Task: estimate the DFT (r2SCAN) result for the (001) face of Au2Cu3Al2 intermetallic (C2/m) (12.6 Å thin film).
Answer: surface energy per unit area 1.23 J/m²

Q: What does DFT-PBEsol give for CaHgF4 (P4/mmm)?
A: The Hill shear modulus is 25.13 GPa, the E_VRH is 69.19 GPa, the highest Γ-point phonon frequency of the simulation cell is 377.4 cm^-1, the E_mix (ref. CaF2 and HgF2, both Fm-3m) is 1.600 meV per atom, the Hill-averaged Poisson ratio is 0.377 and the vL (polycrystal) is 4.469 km s⁻¹.

Q: What does hybrid DFT (HSE06) give for barium nickel oxide (Ba3NiO4) (Pmmm)?
A: The position of the strongest Raman peak (HSE06) is 514 cm^-1, the HSE06 Raman efficiency of the most intense line above 50 cm⁻¹ is 118.2 10⁻⁹ per cm and steradian, the HSE06 Raman efficiency summed over all non-longitudinal modes above 50 cm⁻¹ is 201.6 10⁻⁹ per cm and steradian, the area of the dominant Raman line normalised to that of the whole spectrum, from the HSE06 hybrid functional is 59 % and the HSE06 maximum zone-center phonon frequency without the non-analytical term correction is 514 cm^-1.

Q: What does DFT (r2SCAN) give for titanium vanadium carbide (Ti2V2C3) (C2/m)?
A: The stiffness coefficient c11 is 388 GPa, the stiffness coefficient c12 is 113 GPa, the stiffness coefficient c13 is 137 GPa, the stiffness coefficient c22 is 449 GPa, the stiffness coefficient c23 is 87.2 GPa and the stiffness coefficient c33 is 427 GPa.

Task: estimate the DFT (r2SCAN) result for VNiRuGa intermetallic (I-4m2).
Answer: Ga 4s electron count per atom (filled states) 1.2, occupied Ga 4s band centre relative to EF -7.85 eV, Ga 4p electron count per atom (filled states) 2.5 and occupied Ga 4p band centre relative to EF -3.96 eV

Experimentally, FeNi (alloy, Fm-3m) has an ordered moment of 2.6 μB (for Fe, neutron diffuse scattering).
Q: What does DFT-PBEsol give for L10 FeNi?
A: The density of electronic states g(E) within roughly 0.2 eV on either side of the Fermi level is 0.645 states/eV per atom, the avg. Fermi velocity vF is 4.574 10⁵ m/s, the spin polarization near EF is -28.19 % and the largest local spin magnetic moment μ_spin is 2.541 μ_B.

Task: estimate the DFT (r2SCAN) result for the (101) face of bismuth gallium sulfide (BiGa2S4) (P4/nnc) (terminated by half a layer of S over half a layer of Ga, half a layer of S, S, Ga, S and Bi).
Answer: surface energy per unit area 0.38 J/m²

Q: What does r2SCAN+rVV10 give for GeLi2MgTe4 (I-4)?
A: The K0 is 28 GPa.

Q: What does DFT (r2SCAN) give for LaAuIn intermetallic (P-62m)?
A: The phonon energy at which the cumulative resistivity at 77 K reaches 50% of its total is 8.4 meV.

Task: estimate the r2SCAN+rVV10 shifted to the HSE06 gap result for ordered GaSe0.5S0.5 (P-3m1).
Answer: calculated optical absorption onset relative to Eg 0.32 eV, direct absorption edge (α = 10 μm⁻¹) 3.73 eV, optical absorption coefficient for vertical transitions at a wavelength of 589 nm 0.00 per μm and ideal solar conversion efficiency of a 0.5 micron thick PV cell without phonon-assisted absorption 11.3 %

Q: What does DFT (r2SCAN) give for Y5Cr2C7 (Cmmm)?
A: The N(EF) is 0.29 per eV per atom.

Task: estimate the r2SCAN with HSE06 band edges result for Li on Ca's site in Ba2CaTeO6 (Fm-3m) (remark: further charges may be stable).
Answer: (0/-) level relative to the valence band maximum 0.81 eV and (0/-) level's depth below the conduction band minimum 4.42 eV